Computed values

## cubic Laves phase SrPd2 (Fd-3m, #227)
revTPSS results
volume: 19.9 Å³/atom
experimental value: volume 19.97 Å³/atom (diffraction)

## IrTeSe (P3m1, #156)
r2SCAN+rVV10 results
states at the Fermi level per eV per atom of its element (Ir 5d): 0.63
states at the Fermi level per eV per atom of its element (Te 5s): 0.016
states at the Fermi level per eV per atom of its element (Te 5p): 0.55
states at the Fermi level per eV per atom of its element (Se 4p): 0.68

## Si4C3Ge (I-42m, #121), 2.5 GPa
TM results
volume: 12.2 Å³/atom

## MnCo2Al5 (I4/mmm, #139)
PBEsol results
formation energy: -0.39 eV/atom

## KNO2 (Cm, #8)
r2SCAN results
mean Bader charge (K): 0.89 e
mean Bader charge (N): 0.47 e
mean Bader charge (O): -0.68 e

## Sr3TeSe2 (Immm), holes
r2SCAN + spin-orbit coupling results
Seebeck coefficient at 300 K (doping 1e+18 per cm³): 422 μV/K
Seebeck coefficient at 300 K (doping 1e+19 per cm³): 234 μV/K
Seebeck coefficient at 300 K (doping 1e+20 per cm³): 102 μV/K
Seebeck coefficient at 300 K (doping 1e+21 per cm³): 36 μV/K

## BaCuP (Cmcm, #63)
r2SCAN+rVV10 results
permittivity at 633 nm (ε1): 5.3
permittivity at 633 nm (ε2): 7.5

## rhombohedral YOF(0001)/cubic NaH(100) interface
r2SCAN+rVV10 with HSE06 band edges results
valence offset (film less substrate): -1.84 eV
conduction offset (film less substrate): -0.07 eV

## interface between crystalline W3HfC4 and HfSiO4, with 2 O/nm² at the interface
r2SCAN with HSE06 band edges results
remark: a learned potential made the glass; doubtful
hole barrier: 3.388 eV

## TlIF6 (R-3m)
PBEsol results
hole mass (harmonic mean over directions): 4.330 m_e

## GaAl3SeTe5 (Pm)
r2SCAN+rVV10 results
lowest optical phonon at the zone centre (negative if imaginary): 19.88 cm⁻¹

## La3Pd2Zn4 (C2/m)
r2SCAN results
interband ε2 (3 eV): 7.9
interband ε2 (5 eV): 5.4

## HfZrO4 (Pc, #7), aluminum atom occupying a zirconium lattice site neighboring a tantalum atom occupying a hafnium lattice site, alloy with ordered site occupancy
HSE06 results
remark: the host may rearrange around Al_Zr–Ta_Hf(+2); shallow levels aren't counted
highest stable charge: 2 e

## monolayer WSe2 on Cu(111)
r2SCAN+rVV10 with HSE06 band edges results
remark: this method failed a lab check: a barrier's change between two contacts, against spectra
electron barrier: 0.633 eV
hole barrier: 1.116 eV

## Ca2MgO3 (P-3m1, #164)
r2SCAN results
mean electronic relative permittivity: 3.453
long-wavelength refractive index (mean over directions): 1.858
birefringence (extraordinary less ordinary index): -0.001

## BaSrPtAu (P3m1, #156)
r2SCAN results
mean Bader charge (Ba): 1.18 e
mean Bader charge (Sr): 1.32 e
mean Bader charge (Pt): -1.39 e
mean Bader charge (Au): -1.11 e

## Cd2InSbTe2 (Imm2, #44)
r2SCAN results
magnetic moment: 0.00 μB/atom

## AuZn8Ga2 (C2/m)
r2SCAN results
interband ε2 (0.5 eV): 155
interband ε2 (0.75 eV): 117
interband ε2 (1 eV): 73
interband ε2 (1.25 eV): 56
interband ε2 (1.5 eV): 40
interband ε2 (2 eV): 30

## zinc-blende GaAs (F-43m), N on As's site next to O on As's site
HSE06 results
remark: the host may rearrange around N_As–O_As(-1)
transition level above valence band (+1/-1): 0.89 eV
transition level below conduction band (+1/-1): 0.46 eV

## SrZnAsF (P4/nmm, #129)
r2SCAN results
electron Frohlich coupling: 1.05
electron polaron binding: 34 meV
electron polaron mass: 0.30 m_e
mean longitudinal polar phonon: 31 meV

## orthorhombic BaI2(001) grown on hexagonal BaAl2O4(0001)
r2SCAN+rVV10 results
work of separation: 0.992 J/m²
shortest distance across: 2.62 Å
interface dipole: 0.498 eV

## Nb-terminated NbB2(0001) with a Mo(110) overlayer
r2SCAN+rVV10 results
remark: this method failed its lab check
work of separation: 5.54 J/m²
work of adhesion (at most twice the metal's surface energy): 5.54 J/m²
contact angle: 50 degrees

## NaLiYb2F8 (Cmcm)
HSE06 results
electronic permittivity: 2.18
refractive index: 1.48
birefringence: 0.005
reflectance below the gap: 0.037
electronic polarisability: 9.90 Å³ per formula unit

## melt-quenched amorphous Ga0.95Zn0.05O1.48
r2SCAN+rVV10 results
remark: a learned potential made the glass
Cahill-Pohl minimum thermal conductivity at 300 K: 1.1 W/(m K)
Cahill-Pohl minimum thermal conductivity at high temperature: 1.2 W/(m K)
longitudinal speed of sound: 5.53 km/s
transverse speed of sound: 2.88 km/s